Within DFT (LDA), RbLuS₂ [#166] is found to have an E_f of -1.98 eV per atom.
Within DFT-PBE, MgInAlO₄ [#160] is found to have a cell parameter a of 3.316 Å, a unit-cell parameter c of 25.41 Å, a density ρ of 4.738 g cm⁻³, an avg. NN distance r_NN of 1.961 Å, a minimum first-shell coordination distance d_min of O of 1.872 Å and a maximum first-shell O–neighbour separation r_max of 2.201 Å.
double perovskite LiLa₂VO₆ was studied in DFT-PBE, where its calculated E_g^dir equals 1.81 eV.
A sheet of CuScAsCl [R3m] (1 layer) was studied in DFT (LDA) (remark: doubtful), where its cleaving energy equals 0.22 J/m^2.
Within DFT-r2SCAN, Zr₂NSe [#194] is found to have a density ρ of 7.13 g cm⁻³, a cohesive energy of 6.33 eV per atom and a density of states at the Fermi level of 0.383 per eV per atom.
Within DFT (LDA), CsCl-type MgAg is found to have a volume of 16.9 Å^3/atom. As measured, it has a volume of 18.16 Å³/atom (diffraction).
AlAsSe₃ [#36] (start: r²SCAN) was studied in G0W0@r2SCAN, where its lowest direct r2SCAN+G0W0 bandgap equals 2.19 eV and its offset of the smallest direct gap above the band gap in G0W0 starting from r2SCAN equals 0.35 eV.
Within PBE+D3(BJ), CdCl₂ [#166] (at 6 GPa) (remark: without LO-TO splitting) is found to have a highest optical phonon frequency at Γ of 271 cm^-1.
Within PET-OMat-S (machine-learned potential), TiSiC₂ [#115] (+1% biaxial strain in the (110) plane) is found to have a volume of 12.0 Å^3/atom.
Zn2TeSe [I-42d] was studied in DFT-HSE06, where its calculated E_g^dir equals 2.29 eV. In the lab, ZnSe0.5Te0.5 (alloy, F-43m) shows a band gap of 2.12 eV.
Within DFT-PBE, NbGa₃ [#139] is found to have a density of electronic states g(E) within roughly 0.2 eV on either side of the Fermi level of 0.165 states/eV per atom and a ⟨v_F⟩ of 3.373 10⁵ m/s.
Within PBEsol+DMFT at 600 K with a fixed double counting, Li2VRhAs2 [P-4m2] (double counting: fixed, kelvin: 600) is found to have a magnetic-ion contribution to the states at the poorer edge of the DMFT gap (0 if there is no gap or a wide band sets it) of 0.0 %.
LaCoH₆ [#166] was studied in DFT-r2SCAN, where its volume equals 8.8 Å^3/atom.
Within DFT-PBEsol, ordered Sc₀.₂₅Ga₀.₂₅Al₀.₅N [#99] is found to have an elastic stiffness coefficient c13 of 154.0 GPa, an elastic stiffness coefficient c33 of 392.6 GPa, an elastic stiffness coefficient c44 of 214.0 GPa, a ν_H of 0.202, a polycrystalline longitudinal sound velocity of 9.622 km/s and an isotropic aggregate V_S of 5.883 km/s.
AlTaCN [#156] was studied in DFT-r2SCAN, where its volume equals 12.5 Å^3/atom.
InAuAgSn [#156] (on the lattice of InAuPdSn) was studied in DFT-r2SCAN, where its density of electronic states g(E) within roughly 0.2 eV on either side of the Fermi level equals 0.284 states/eV per atom and its ⟨v_F⟩ equals 11.57 10⁵ m/s.